Simulation summary

According to r²SCAN, Mg3NiRu2Sn3 in P-62m has an unscreened free-electron (Drude) plasma energy of 3.39 eV, a minimum unscreened ħω_p over polarizations of 2.92 eV, a lowest volume plasmon energy Ep of 16.71 eV, an absorptance averaged over the solar spectrum in the opaque limit of 47 %, a daylight transmittance of a 10 nm film of 36 % and a spectral extent of optical hyperbolicity of 0.00 eV.
At the r²SCAN level, TiVTc2 in Fm-3m, cubic shows an unscreened free-electron (Drude) plasma energy of 6.76 eV, a lowest volume plasmon energy Ep of 11.07 eV, an absorptance averaged over the solar spectrum in the opaque limit of 37 %, a daylight transmittance of a 10 nm film of 16 % and a mean imaginary dielectric constant ε₂ due to interband transitions at wavelengths of 800 to 2500 nm of 31.
According to r²SCAN, NbWIr2 in P4/mmm, tetragonal has an unscreened free-electron (Drude) plasma energy of 7.67 eV, a minimum unscreened ħω_p over polarizations of 7.45 eV, a lowest volume plasmon energy Ep of 13.87 eV, an absorptance averaged over the solar spectrum in the opaque limit of 37 %, a daylight transmittance of a 10 nm film of 14 % and a spectral extent of optical hyperbolicity of 0.00 eV.
In the lab, Ti (P63/mmc) shows a plasma energy of 2.52 eV (Drude fit by eye to infrared optical constants). According to r²SCAN, titanium in Cmcm, orthorhombic has an unscreened free-electron (Drude) plasma energy of 3.16 eV, a minimum unscreened ħω_p over polarizations of 2.98 eV, a lowest volume plasmon energy Ep of 8.73 eV, a localized surface plasmon resonance quality factor −ε1/ε2 at 633 nm of 0.01, an absorptance averaged over the solar spectrum in the opaque limit of 41 % and a daylight transmittance of a 10 nm film of 18 %.
At the r²SCAN level, CaAu3 in Pmmn, orthorhombic shows an unscreened free-electron (Drude) plasma energy of 5.93 eV, a minimum unscreened ħω_p over polarizations of 5.70 eV, a localized surface plasmon resonance quality factor −ε1/ε2 at 633 nm of 0.82, an absorptance averaged over the solar spectrum in the opaque limit of 31 %, a daylight transmittance of a 10 nm film of 35 % and a spectral extent of optical hyperbolicity of 0.00 eV.
According to r²SCAN, Ca2GaGe3 in Fmmm has an unscreened free-electron (Drude) plasma energy of 4.89 eV, a minimum unscreened ħω_p over polarizations of 2.80 eV, a lowest volume plasmon energy Ep of 13.49 eV, a localized surface plasmon resonance quality factor −ε1/ε2 at 633 nm of 0.19, an absorptance averaged over the solar spectrum in the opaque limit of 44 % and a daylight transmittance of a 10 nm film of 34 %.
According to r²SCAN, PtGa in P6_3/mmc, hexagonal has an unscreened free-electron (Drude) plasma energy of 7.08 eV, a minimum unscreened ħω_p over polarizations of 4.75 eV, a lowest volume plasmon energy Ep of 13.79 eV, a localized surface plasmon resonance quality factor −ε1/ε2 at 633 nm of 0.20, an absorptance averaged over the solar spectrum in the opaque limit of 37 % and a daylight transmittance of a 10 nm film of 29 %.
At the r²SCAN level, Mg2PdPt9 in P4/mmm, tetragonal shows an unscreened free-electron (Drude) plasma energy of 4.73 eV, a minimum unscreened ħω_p over polarizations of 4.32 eV, a lowest volume plasmon energy Ep of 21.19 eV, a localized surface plasmon resonance quality factor −ε1/ε2 at 633 nm of 0.73, an absorptance averaged over the solar spectrum in the opaque limit of 26 % and a daylight transmittance of a 10 nm film of 19 %.
According to r²SCAN, La3Pd7B2 in R-3m, rhombohedral has an unscreened free-electron (Drude) plasma energy of 3.26 eV, a minimum unscreened ħω_p over polarizations of 3.02 eV, a lowest volume plasmon energy Ep of 11.06 eV, a localized surface plasmon resonance quality factor −ε1/ε2 at 633 nm of 0.04, an absorptance averaged over the solar spectrum in the opaque limit of 44 % and a daylight transmittance of a 10 nm film of 27 %.
At the r²SCAN level, TaNiGe in P4/nmm shows an unscreened free-electron (Drude) plasma energy of 2.94 eV, a minimum unscreened ħω_p over polarizations of 2.79 eV, a lowest volume plasmon energy Ep of 20.04 eV, an absorptance averaged over the solar spectrum in the opaque limit of 46 %, a daylight transmittance of a 10 nm film of 23 % and a spectral extent of optical hyperbolicity of 0.00 eV.
According to r²SCAN, HfZnGaAl in Pmmm, orthorhombic has an unscreened free-electron (Drude) plasma energy of 6.01 eV, a minimum unscreened ħω_p over polarizations of 5.91 eV, a lowest volume plasmon energy Ep of 16.07 eV, an absorptance averaged over the solar spectrum in the opaque limit of 44 %, a daylight transmittance of a 10 nm film of 18 % and a spectral extent of optical hyperbolicity of 0.00 eV.
At the r²SCAN level, LaY2Ni2 in C2/c, monoclinic shows an unscreened free-electron (Drude) plasma energy of 2.39 eV, a minimum unscreened ħω_p over polarizations of 2.06 eV, a lowest volume plasmon energy Ep of 11.79 eV, a localized surface plasmon resonance quality factor −ε1/ε2 at 633 nm of 0.04, an absorptance averaged over the solar spectrum in the opaque limit of 42 % and a daylight transmittance of a 10 nm film of 23 %.
According to r²SCAN+rVV10, Sn6As2Se3S in C2/m has an unscreened free-electron (Drude) plasma energy of 4.08 eV, a minimum unscreened ħω_p over polarizations of 3.49 eV, a lowest volume plasmon energy Ep of 15.89 eV, an absorptance averaged over the solar spectrum in the opaque limit of 39 %, a daylight transmittance of a 10 nm film of 8 % and a spectral extent of optical hyperbolicity of 0.00 eV.
At the r²SCAN level, SrRh2B2N in I4/mmm, tetragonal shows an unscreened free-electron (Drude) plasma energy of 4.70 eV, a minimum unscreened ħω_p over polarizations of 2.27 eV, a lowest volume plasmon energy Ep of 14.33 eV, an absorptance averaged over the solar spectrum in the opaque limit of 47 %, a daylight transmittance of a 10 nm film of 31 % and a spectral extent of optical hyperbolicity of 0.36 eV.
According to r²SCAN, W2NiIr in Pmmm, orthorhombic has an unscreened free-electron (Drude) plasma energy of 5.52 eV, a minimum unscreened ħω_p over polarizations of 4.94 eV, a lowest volume plasmon energy Ep of 15.29 eV, an absorptance averaged over the solar spectrum in the opaque limit of 36 %, a daylight transmittance of a 10 nm film of 13 % and a spectral extent of optical hyperbolicity of 0.00 eV.
According to r²SCAN, Mg3Zr2In3 in Pmmm, orthorhombic has an unscreened free-electron (Drude) plasma energy of 4.16 eV, a minimum unscreened ħω_p over polarizations of 3.74 eV, a lowest volume plasmon energy Ep of 13.20 eV, an absorptance averaged over the solar spectrum in the opaque limit of 48 %, a daylight transmittance of a 10 nm film of 23 % and a spectral extent of optical hyperbolicity of 0.00 eV.
According to r²SCAN, Hf8C4N in R-3m, rhombohedral has an unscreened free-electron (Drude) plasma energy of 2.62 eV, a minimum unscreened ħω_p over polarizations of 2.32 eV, a lowest volume plasmon energy Ep of 20.54 eV, an absorptance averaged over the solar spectrum in the opaque limit of 49 %, a daylight transmittance of a 10 nm film of 30 % and a spectral extent of optical hyperbolicity of 0.00 eV.
According to r²SCAN, Mn3GeN in Pm-3m, cubic has an unscreened free-electron (Drude) plasma energy of 4.00 eV, a lowest volume plasmon energy Ep of 15.76 eV, a localized surface plasmon resonance quality factor −ε1/ε2 at 633 nm of 0.01, an absorptance averaged over the solar spectrum in the opaque limit of 44 %, a daylight transmittance of a 10 nm film of 27 % and a mean imaginary dielectric constant ε₂ due to interband transitions at wavelengths of 800 to 2500 nm of 28.
At the r²SCAN+rVV10 level, YTe3 in Cmcm shows an unscreened free-electron (Drude) plasma energy of 5.96 eV, a minimum unscreened ħω_p over polarizations of 0.62 eV, a lowest volume plasmon energy Ep of 16.62 eV, a localized surface plasmon resonance quality factor −ε1/ε2 at 633 nm of 1.1 and an absorptance averaged over the solar spectrum in the opaque limit of 42 %.
At the r²SCAN level, V3Zn in Cmmm, orthorhombic shows an unscreened free-electron (Drude) plasma energy of 4.69 eV, a minimum unscreened ħω_p over polarizations of 3.40 eV, a lowest volume plasmon energy Ep of 16.98 eV, an absorptance averaged over the solar spectrum in the opaque limit of 38 %, a daylight transmittance of a 10 nm film of 20 % and a spectral extent of optical hyperbolicity of 0.00 eV.
According to r²SCAN, WFeB2 in Amm2, orthorhombic has an unscreened free-electron (Drude) plasma energy of 4.81 eV, a minimum unscreened ħω_p over polarizations of 4.36 eV, an absorptance averaged over the solar spectrum in the opaque limit of 42 %, a daylight transmittance of a 10 nm film of 21 %, a spectral extent of optical hyperbolicity of 0.00 eV and a mean imaginary dielectric constant ε₂ due to interband transitions at wavelengths of 800 to 2500 nm of 33.
According to r²SCAN, CaNi2Al10 in Cmcm, orthorhombic has an unscreened free-electron (Drude) plasma energy of 3.82 eV, a minimum unscreened ħω_p over polarizations of 2.85 eV, a lowest volume plasmon energy Ep of 15.88 eV, a localized surface plasmon resonance quality factor −ε1/ε2 at 633 nm of 0.44, an absorptance averaged over the solar spectrum in the opaque limit of 29 % and a daylight transmittance of a 10 nm film of 13 %.
At the r²SCAN level, TiCoIn in Cmcm, orthorhombic shows an unscreened free-electron (Drude) plasma energy of 4.11 eV, a minimum unscreened ħω_p over polarizations of 2.07 eV, a lowest volume plasmon energy Ep of 13.19 eV, an absorptance averaged over the solar spectrum in the opaque limit of 39 %, a daylight transmittance of a 10 nm film of 13 % and a spectral extent of optical hyperbolicity of 0.00 eV.
According to r²SCAN, Au2F in C2, monoclinic has an unscreened free-electron (Drude) plasma energy of 5.20 eV, a minimum unscreened ħω_p over polarizations of 2.55 eV, a threshold photon energy ħω_ib for interband absorption of 0.47 eV, an absorptance averaged over the solar spectrum in the opaque limit of 50 % and a spectral extent of optical hyperbolicity of 0.97 eV.